[HSE06 + SOC] LaPdScSe3 (space group P21/m), electrons: thermopower S with 1e+18 carriers/cm³ at 300 K = -390 μV/K, thermopower S with 1e+19 carriers/cm³ at 300 K = -233 μV/K, thermopower S with 1e+20 carriers/cm³ at 300 K = -76 μV/K
[DFT (r2SCAN)] Sc₃Lu₂S₆ (space group C2/m, no. 12): electron occupation of the 5d subshell per lutetium atom = 2.2, electron occupation of the 4f subshell per lutetium atom = 14, centroid of the occupied Lu 4f PDOS (E_F = 0) = -6.01 eV, electron occupation of the 3d subshell per scandium atom = 1.8, electron occupation of the 3p subshell per sulfur atom = 4.7, centroid of the occupied S 3p PDOS (E_F = 0) = -5.02 eV
[DFT (r2SCAN)] magnesium bismuthide (space group P4₂/nmc, no. 137): lattice contribution to the thermal conductivity along a at 300 K (Boltzmann transport, r2SCAN functional) = 3.11 W/m-K, phonon thermal conductivity along b at 300 K from r²SCAN Boltzmann transport calculations = 3.11 W/m-K, c-axis phonon thermal conductivity κ_ph at T = 300 K (Boltzmann transport equation, r²SCAN meta-GGA) = 1.10 W/m-K, thermal-conductivity-weighted median phonon mean free path at 300 K from r2SCAN BTE calculations = 20.4 nm, mean κ_lat at 300 K with no phonon–isotope scattering (r2SCAN phonon BTE) = 2.47 W/m-K, r2SCAN BTE 4ph share of heat-carrying phonon scattering at T = 300 K = 17.1 % [experiment: Mg3Bi2 (P-3m1): thermal conductivity 2.36 W/(m K) (in the basal plane, 300 K, less the electrons' part, PPMS thermal transport), thermal conductivity 1.59 W/(m K) (in the basal plane, 295 K, less the electrons' part, PPMS thermal transport)]
[r2SCAN+rVV10] oxygen difluoride (space group Imm2, no. 44): cell volume per atom = 13.9 Å^3/atom
[DFT (r2SCAN)] ZrCdSeO₆ (space group P312, no. 149): heat of formation = -1.71 eV atom⁻¹
[r2SCAN+rVV10] Heusler SnCo₂Mn: calculated energy gap = 0.00 eV
[DFT (r2SCAN)] MgBiF₅ (space group Immm, no. 71): zz component of the Bi electric-field-gradient tensor in its principal axis system = -35.6 ×10²¹ V/m², EFG asymmetry (Bi) = 0.98, magnitude of C_Q(Bi) = 363 MHz, highest ν_NQR(Bi) = 55.4 MHz, zz component of the Mg electric-field-gradient tensor in its principal axis system = -1.13 ×10²¹ V/m², EFG asymmetry (Mg) = 0.99
[hybrid DFT (HSE06)] CdBaAsF (space group P4/nmm, no. 129): calculated minimum direct band gap = 1.710 eV
[DFT (r2SCAN)] Cu₅S₂Cl₂ (space group C2/m, no. 12): heat of formation = -0.41 eV atom⁻¹
[r2SCAN shifted to the HSE06 gap] Ca3Be2TiSi2As6O20 (space group P-3c1): direct absorption edge (α = 1 μm⁻¹) = 3.99 eV, calculated offset of the absorption onset above the band gap = 0.02 eV, direct absorption edge (α = 10 μm⁻¹) = 4.56 eV, direct absorption coefficient at 589 nm = 0.00 per μm, ideal solar cell efficiency η (thickness L = 0.5 μm, direct absorption) = 0.0 %
[r2SCAN with HSE06 band edges] CaIn2S4 (space group Cccm), Mg on In's site (remark: further charges may be stable): zero-phonon line energy E_ZPL for capture of an electron by the defect with charge 0 = 2.49 eV, Franck–Condon shift for electron capture at charge 0 = 0.81 eV, average phonon energy for electron capture in charge state 0 = 25 meV, lower bound on the Huang–Rhys factor S for electron capture in charge state 0 = 32.4, classical barrier for nonradiative electron capture in the 0 charge state = 0.87 eV, luminescence peak if a centre of charge 0 captures an electron radiatively = 1.68 eV
[hybrid DFT (HSE06)] AlInP₂(001) [P-4m2] [zincblende (100)] with a CdSnP₂(100) [I-42d] overlayer, coincidence cell 4 (remark: not checked against measurements): valence band offset E_v(film) − E_v(substrate) = 0.24 eV, conduction band offset E_c(film) − E_c(substrate) = -0.74 eV